r2SCAN run on ZrVAl intermetallic (space group I4/mmm, No. 139) finished: V/N = 18 Å³/atom
r2SCAN+rVV10 run on indium bismuth antimonide In4Bi3Sb (space group P4mm, No. 99) finished: V/N = 30 Å³/atom
optPBE-vdW run on BaMnPF (space group P4/nmm, No. 129) finished: V/N = 19 Å³/atom [measured: volume = 20.75 Å³/atom (293 K, diffraction)]
TPSS run on YZrInGa (space group P4mm) finished: V/N = 22 Å³/atom
r2SCAN run on KSrZnF6 (space group Imma) finished: V/N = 16 Å³/atom
r2SCAN+rVV10 run on GaGeAt (space group Cmcm) finished: V/N = 31 Å³/atom
GAM run on Cd4ZnS4Te (space group Imm2, No. 44) finished: V/N = 28 Å³/atom
PET-MAD-S 1.6 (machine-learned potential) run on In3Al2N2P3 (space group R3m), -1% biaxial strain in the (0001) plane finished: V/N = 19 Å³/atom
PBEsol run on copper tungsten silicide Cu5WSi4 (space group P4/mmm, No. 123) finished: V/N = 13 Å³/atom
r2SCAN run on cesium silicide CsSi (space group I41/acd, No. 142) finished: V/N = 38 Å³/atom [measured: CsSi (P-43n): volume = 38.53 Å³/atom (293 K, diffraction)]
PBEsol run on titanium telluride TiTe3 (space group P4/mmm, No. 123), (110) plane strained biaxially by -1% finished: V/N = 27 Å³/atom
r2SCAN+rVV10 run on CsCuICl6 (space group P1, No. 1) finished: V/N = 30 Å³/atom
BEEF-vdW run on Fe5Ge (space group P-3m1) finished: V/N = 12 Å³/atom
MACE-MPA-0 (machine-learned potential) run on Zr2TaRu6In3 (space group Cmmm) finished: V/N = 17 Å³/atom
r2SCAN run on VRh6Pt intermetallic (space group P4/mmm, No. 123) finished: V/N = 14 Å³/atom
r2SCAN+rVV10 run on Sr2GaGeP (space group Cmc21) finished: V/N = 27 Å³/atom
r2SCAN run on Mg6S5Te (space group C222) finished: V/N = 24 Å³/atom
r2SCAN run on La3Y2Ir2 (space group C2/m) finished: V/N = 29 Å³/atom
r2SCAN+D3(BJ) run on Mg2H2O3 (space group P-3m1), -3% uniaxial strain along [11-20] finished: V/N = 8 Å³/atom
r2SCAN+rVV10 run on CdSn2Bi2 intermetallic (space group I4/mmm, No. 139) finished: V/N = 35 Å³/atom
r2SCAN+rVV10 run on RbK4CuAs2 (space group P63/mmc) finished: V/N = 33 Å³/atom
SevenNet-l3i5 (machine-learned potential) run on VSn intermetallic (space group P6/mmm, No. 191), (10-10) plane strained biaxially by +2% finished: V/N = 20 Å³/atom
r2SCAN run on LaAm4O(BO3)3 (space group Cm) finished: V/N = 15 Å³/atom
optB88-vdW run on SrZnO2 (space group Cmcm) finished: V/N = 14 Å³/atom [measured: SrZnO2 (Pnma): volume = 13.90 Å³/atom (diffraction)]
HSE06 run on TiRu2PtAl2 (space group Cmmm) finished: V/N = 14 Å³/atom
LDA run on cobalt telluride CoTe5 (space group P2/m, No. 10), P = 2 GPa finished: V/N = 26 Å³/atom
LDA run on PdAuIn2 intermetallic (space group P-3m1, No. 164), (0001) plane strained biaxially by -1.5% finished: V/N = 20 Å³/atom
r2SCAN run on ZrPdCuAl intermetallic (space group P-3m1, No. 164) finished: V/N = 16 Å³/atom
r2SCAN run on barium copper oxide BaCu2O2 (space group I41/amd, No. 141) finished: V/N = 16 Å³/atom [measured: volume = 16.48 Å³/atom (diffraction)]
HSE06 run on Fr2Rb2Cu3AgTe4 (space group Cm, No. 8) finished: V/N = 34 Å³/atom
BEEF-vdW run on CdLi5 (space group P-62m) finished: V/N = 19 Å³/atom
PBEsol run on BaCaZn2Sn2 (space group C2/m) finished: V/N = 26 Å³/atom